DFT results

We ran r²SCAN with HSE06 band edges on V on Zn's site in Zn3BeSe4 [I-42m] (site 4d at 0 0.5 0.25, in the growth that favours it most) and found that its defect formation energy of the -3 charge state for E_F at the valence band edge is 11.16 eV.

When Zn0.625Mg0.375S/GaAs0.5625P0.4375 (substrate: ZnS0.4375Se0.5625(110)) is calculated with HSE06 with spin–orbit coupling, the valence band offset ΔE_v (positive if lower in GaAs0.5625P0.4375) is -1.792 eV, the computed band gap of Zn0.625Mg0.375S is 3.590 eV and the computed band gap of GaAs0.5625P0.4375 is 1.927 eV.

When unstrained KH2PO3S (Cm) is measured, the volume is 14.40 Å³/atom (293 K, diffraction). We ran vdW-DF on KH2PO3S [Cm] (+2% biaxial strain in the (001) plane) and found that its average volume per atom is 15.5 A^3/atom.

We ran GGA-PBEsol on Mn4Ni5 [I4/mmm] (+3% biaxial strain in the (001) plane) (remark: not the ground state) and found that its magnetization M is 1.61 μ_B/atom.

We ran r²SCAN shifted to the HSE06 gap on Cs4Ca3H10 [I4/mmm] and found that its direct optical absorption onset E_onset at 1 μm⁻¹ is 4.10 eV, its computed blueshift of the absorption onset from the bandgap is 0.00 eV, its direct optical absorption onset E_onset at 10 μm⁻¹ is 4.58 eV, its absorption coefficient at 589 nm from direct transitions is 0.00 per μm and its ideal PCE at 0.5 μm absorber thickness (direct transitions only) is 0.0 %.

We ran HSE on La4MnSi3O13 [P6_3] and found that its maximum absolute site-projected moment within Mn spheres is 4.35 μB.

We ran PET-OMAD-S+D3(BJ) (machine-learned potential) on Mg2Al2Te4Se [P-3m1] (uniaxial [1-100] strain of +1%) (remark: without LO-TO splitting) and found that its highest Γ-point phonon frequency is 416 cm-1.

When CeOI2 [R3m] is calculated with r²SCAN+rVV10, the hole eff. mass (ab plane) is 0.60 m_e and the hole effective mass along the c axis is 2.6 m_e.

When Ca4Ni4Si3Ge [R3] is calculated with HSE, the enthalpy of formation is -0.55 eV per atom.

We ran r²SCAN+rVV10 on Sn3(P2O7)2 [P-1] and found that its nearest-neighbour bond length d(P–O) is 1.49 Å and its nearest-neighbour bond length d(Sn–O) is 2.00 Å.

We ran r²SCAN on CdP4 [P2_1/c] and found that its hole effective mass at 3° from [10−1] is 0.15 m_e, its hole mass along the b-axis is 0.30 m_e and its hole effective mass at 24° from [101] is 0.77 m_e.

We ran HSE on Ca2Mg2AsS2Cl [Imm2] and found that its enthalpy of formation is -1.65 eV per atom.

We ran MACE-MPA-0+D3(BJ) (machine-learned potential) on Hf3TiO8 [R-3m] (at 8 GPa) and found that its average volume per atom is 10.0 A^3/atom.

We ran r²SCAN with spin–orbit coupling on YVPt2Sn2 [Pmn2_1] and found that its valence-band spin-splitting energy is 0.00 meV, its spin-splitting coefficient α_VB is 0.05 eV Å, its spin-splitting energy ΔE (CB) is 9 meV and its SOC-induced spin-splitting parameter α (conduction band) is 0.26 eV Å.

We ran DD-RSH-CAM on a P-site vacancy in IrPTe [Pbca] and found that its donor level (+1/0) above E_v is 0.79 eV and its donor level (+1/0) below E_c is 0.55 eV.

When C6H16Cl6HfN2S2 [P2_1/c] is calculated with r²SCAN+rVV10, the electron DOS mass m_de is 4.0 m_e, the effective density of states at the conduction band edge at room temperature is 2e+20 cm^-3, the energy separation between the two lowest conduction bands is 0.00 eV, the hole effective mass is 9.9 m_e, the m_dh* is 9.1 m_e and the hole effective density of states (Nv) at room temperature is 6.9e+20 cm^-3.

We ran HSE12s on La4Te3 [R-3m] and found that its average volume per atom is 36.2 A^3/atom.

We ran r²SCAN+U on CoAu2InO6 [C2/c] and found that its principal EFG component V_zz at the Co site is 5.77 ×10²¹ V/m², its asymmetry parameter η of the Co EFG tensor is 0.20, its magnitude of C_Q(Co) is 58.6 MHz, its highest NQR transition frequency for Co is 12.5 MHz, its principal EFG component V_zz at the In site is 17.1 ×10²¹ V/m² and its asymmetry parameter η of the In EFG tensor is 0.32.

Experiment gives undoped MgSiN2 (wurtzite-type superstructure, orthorhombic, Pna21) a band gap of 5.6 eV (powder, X-ray absorption and emission spectroscopy). When Be on the Si site in orthorhombic MgSiN2 (sublattice concentration 1/8) is calculated with DD-r²SCANH, the computed max. energy gap near E_F is 3.864 eV, the computed E_gap (HOMO-LUMO) is 1.805 eV, the total magnetic moment per cell is 2 μB and the largest local magnetic moment (spin contribution) is 0.482 μB.

We ran r²SCAN on HgPo [Fm-3m] and found that its computed band gap is 0.00 eV.

We ran r²SCAN+U on ZnVF6 [C2/m] and found that its average spin moment per V atom including induced moments is 1 μB.

When Ti4GaC2Bi [P-6m2] is calculated with r²SCAN, the C11 is 273 GPa, the C12 is 97.2 GPa, the C13 is 62.4 GPa, the C33 is 237 GPa and the C44 is 81.5 GPa.

We ran r²SCAN on Pd on the Si site in tetragonal SiS2 [I-42d] (sublattice concentration 1/8) and found that its total magnetic moment per cell is 1.999 μB and its largest local magnetic moment (spin contribution) is 0.600 μB.

We ran r²SCAN with spin–orbit coupling on p-type transport in orthorhombic BaCu2S2 and found that its maximum power factor per unit relaxation time (PF/τ) for Seebeck magnitudes ≥ 100 μV/K at 600 K is 14 ×10¹⁰ W/(m K² s).

When NbMoO4 [Cmmm] is calculated with r²SCAN, the ρ_calc is 5.95 g/cc, the signed distance to the hull of all other phases (positive above) is 57 meV atom⁻¹, the cohesive energy of the solid is 6.32 eV per atom and the total density of states (TDOS) at E_F is 0.26 per eV per atom.

We ran r²SCAN on NiAsSe [Pca2_1] and found that its principal EFG component V_zz at the Ni site is -1.51 ×10²¹ V/m², its asymmetry parameter η of the Ni EFG tensor is 0.28, its magnitude of C_Q(Ni) is 5.91 MHz, its highest NQR transition frequency for Ni is 2.99 MHz, its principal EFG component V_zz at the As site is 18.4 ×10²¹ V/m² and its asymmetry parameter η of the As EFG tensor is 0.09.

When NaYS2 [R-3m] (600 K) is calculated with r²SCAN, the median free path ℓ of the phonons that carry heat is 8.0 nm, the median speed of heat-carrying phonons is 2.7 km s⁻¹ and the median phonon lifetime (heat-carrying modes) is 2.9 ps.

We ran MACE-MPA-0+D3(BJ) (machine-learned potential) on CsRbSn2O3 [R-3m] and found that its compression modulus is 20 GPa.

We ran PET-OMat-S (machine-learned potential) on In3PAs2 [Cmc2_1] and found that its Debye temperature (elastic) is 250.0 K.

When the (100) surface of FePt2Ni [I-4m2] (9.3 Å film) is calculated with MS-B86bl (remark: doubtful: it includes the strain energy of another functional's geometry), the specific surface energy is 2.18 J/m^2.

We ran r²SCAN on CaAu5Zn2 [Immm] and found that its nearest-neighbour bond length d(Au–Zn) is 2.49 Å and its nearest-neighbour bond length d(Ca–Au) is 3.26 Å.

When NaScPuBr6 [P-31c] is calculated with r²SCAN+rVV10 shifted to the HSE06 gap, the ordinary refractive index at 589 nm is 1.47 and the n (E ∥ c, λ = 589 nm) is 1.93.